TiNb3Ga2N2 (P3m1); DFT (r2SCAN); average partial charge on titanium by Bader partitioning 1.47 e; average partial charge on niobium by Bader partitioning 1.11 e; average partial charge on gallium by Bader partitioning -0.66 e; average partial charge on nitrogen by Bader partitioning -1.74 e
orthorhombic ordered GeTe₀.₅Se₀.₅ (Pmc2₁), absolute temperature 300 K; r2SCAN+rVV10; lattice thermal conductivity along the a axis 2.9 W/m·K; κ_lat (b axis) 2.0 W/m·K; lattice thermal conductivity along the c axis 0.98 W/m·K; vs experiment: GeTe0.5Se0.5 (alloy, R3m): thermal conductivity = 1 W/(m K) (300 K, less the electrons' part)
Li3Sr2NbN4 (Pnnm); DFT (r2SCAN); electron effective mass along a 0.67 mₑ; me* along c 0.77 mₑ; electron effective mass along [010] 1.4 mₑ
monoclinic Y₄C₇ (P2₁/c); DFT (r2SCAN); root-mean-square displacement of Y along one axis at 298 K 0.070 Å; root-mean-square displacement of C along one axis at 298 K 0.080 Å